DFT results

r²SCAN run on SrTe2F11 (Ibam) finished: volume = 17.3 A^3/atom
AM05 run on B2Al4P5As (P3m1) finished: volume = 17.8 A^3/atom
LDA run on CdBiSbF8 (Cm) (remark: doubtful: it relaxed to a cell whose proportions differ from the given one's by over 8%) finished: volume = 13.6 A^3/atom
r²SCAN run on AlGa (R-3m) finished: volume = 16.6 A^3/atom
PBEsol run on HgZn7S7Se (P3m1) finished: volume = 20.3 A^3/atom
r²SCAN run on RuSe2 (Pa-3) finished: volume = 17.8 A^3/atom; vs experimental value: volume 17.42 Å³/atom (diffraction)
r²SCAN run on ErNi2Ge2 (I4/mmm) finished: volume = 15.6 A^3/atom
PET-OMAD-S (machine-learned potential) run on GaAlB2N4 (Amm2), +0.8% equibiaxial strain in (001) finished: volume = 8.3 A^3/atom